Simulation summary

Calculations on orthorhombic UCdCsTe$_3$ (space group Cmcm, no. 63) with r2SCAN+rVV10 yield a net magnetic moment μ of 0.5 μ_B/atom. Calculations on NaSrAuHgAs2 (space group Pmma) with r2SCAN+rVV10 yield a net magnetic moment μ of 0.0 μ_B/atom. With r²SCAN, we obtain for tetragonal SnRh$_5$Mn$_2$B$_2$ (space group P4/mbm, no. 127) a net magnetic moment μ of 0.0 μ_B/atom. With r²SCAN, we obtain for tetragonal GaVMn$_2$ (space group P4/mmm, no. 123) a net magnetic moment μ of 1.1 μ_B/atom. Measurements on GaVMn2 (Fm-3m) find a saturation moment per atom of 0.47 μB (polycrystal, 5 K, magnetometry).